BaPt₅Ge₂(103) surface (space group Immm, No. 71)
functional: DFT (r2SCAN)
surface energy: 0.91 J/m2

SnS2 (space group I-42d)
functional: HSE06+D3
theoretical minimum direct band gap: 2.79 eV
density: 3.93 g/cm³
energy relative to competing phases: 115 meV per atom
observed: SnS2 (P-3m1): smallest direct gap 2.88 eV (optical measurement); SnS2 (α): density 4.5 g/cm³

AcCrPuO₆ (space group P3̄1c, No. 163)
functional: r2SCAN+U
E above hull: 179 meV per atom
density: 7.69 g/cm³

amorphous Al70Ta24Ti6 oxide
functional: r2SCAN+rVV10
remark: a learned potential made the glass
Cahill-Pohl minimum thermal conductivity at 300 K: 1.2 W m⁻¹ K⁻¹
glass-limit thermal conductivity from Cahill's formula for T ≫ ΘD: 1.4 W m⁻¹ K⁻¹
longitudinal sound velocity: 6.00 km/s
transverse sound velocity: 3.28 km/s

C14 TiMn₂
functional: DFT (r2SCAN)
electronic density of states at the Fermi level N(EF): 0.56 per eV per atom

Zr₃C₂O (space group C2/m, No. 12)
functional: DFT (r2SCAN)
elastic stiffness C46: 14.0 GPa

Ag₅Al₇ (space group Pm, No. 6)
functional: DFT (r2SCAN)
resistivity × MFP, worst axis: 15.2 ×10⁻¹⁶ Ω m²

Ra₂LaIrO₆ (space group Fm3̄m, No. 225)
functional: DFT (r2SCAN)
formation energy: -2.49 eV per atom

Mn₂TiSe₃ (space group Pm, No. 6)
functional: r2SCAN+rVV10
net magnetization: 0.00 μB per atom

Fr2PdPo2 (space group Immm)
functional: r2SCAN+rVV10
mean Bader charge on francium atoms: 0.72 e
mean Bader charge on palladium atoms: -0.31 e
mean Bader charge on polonium atoms: -0.57 e

MnTe (space group F-43m)
functional: r2SCAN+rVV10
theoretical bandgap: 1.95 eV
observed: MnTe (zincblende, F-43m): band gap 3.2 eV (film)

YPtCu₄ (space group F4̄3m, No. 216)
functional: DFT (r2SCAN)
electronic density of states at the Fermi level N(EF): 0.67 per eV per atom

Ag2S (space group Cmcm)
functional: DFT (r2SCAN)
elastic stiffness C11: 118 GPa
elastic stiffness C12: 55.9 GPa
elastic stiffness C13: 31.8 GPa
elastic stiffness C22: 49.8 GPa
elastic stiffness C23: 18.2 GPa
elastic stiffness C33: 29.7 GPa

Mg2Ge3O8 (space group C2/m), at 300 K
functional: DFT (r2SCAN)
frequency at 50% cumulative lattice thermal conductivity: 77 cm^-1
frequency at 90% cumulative lattice thermal conductivity: 195 cm^-1

BiF3 (space group P-3c1)
functional: DFT (r2SCAN)
remark: has imaginary modes
high-frequency dielectric constant ε∞: 3.63
index of refraction (n): 1.91
birefringence magnitude: 0.009
sub-gap reflectivity R: 0.097
αe: 5.73 Å³ per formula unit
largest ωLO among the polar modes: 428 cm^-1
observed: BiF3 (phase not stated): refractive index 1.74 (at 589 nm)

clinopyroxene magnesium metagermanate, Al-on-Ge substitution
functional: r2SCAN with HSE06 band edges
acceptor ionization energy (-/0): 1.38 eV
(-/0) acceptor level below the conduction band: 3.21 eV

Ti4O5 (space group I4/m)
functional: r2SCAN+U
average linear thermal expansion coefficient at 300 K: 7.0 10⁻⁶/K
mean coefficient of linear thermal expansion from 300 to 1000 K: 8.7 10⁻⁶/K
fully quasi-harmonic thermal expansion coefficient at 300 K: 7.2 10⁻⁶/K
average Gruneisen parameter at 300 K: 1.20
thermal pressure slope αV·KT at 300 K: 3.6 MPa/K
zero-point volume expansion: 0.82 % of volume

SrMnN₂ (space group P2₁/c, No. 14)
functional: DFT (r2SCAN)
remark: may be too low, without LO-TO splitting
ω_max: 719 cm^-1

SnGe₇Si₄ (space group P1, No. 1), +0.8% biaxial strain in the (001) plane
functional: DFT (r2SCAN)
remark: without LO-TO splitting
highest Γ-point phonon frequency: 460 cm^-1

AgHS (space group Aem2, No. 39), +0.75% biaxial strain in the (100) plane
functional: rVV10
lowest Γ-point phonon frequency excluding acoustic modes (imaginary reported as negative): 46.38 cm^-1

α-manganese(II) selenide
functional: DFT (r2SCAN)
average electron effective mass: 1.20 m_e

CaNi₂F₆ (space group P3̄1m, No. 162)
functional: r2SCAN+U
remark: the magnetic order is undecided
net magnetization: 0.44 μB per atom

Cr₈Al (space group I4/mmm, No. 139), -1% uniaxial strain along [001]
functional: DFT (r2SCAN)
average DOS within approximately ±0.2 eV of the Fermi level: 0.667 states/eV per atom
strain energy per atom: 1.508 meV per atom
uniaxial stress (tension positive): -4.400 GPa

Sr₄Pd₄O₁₁ (space group P1, No. 1)
functional: DFT (r2SCAN)
formation energy: -1.60 eV per atom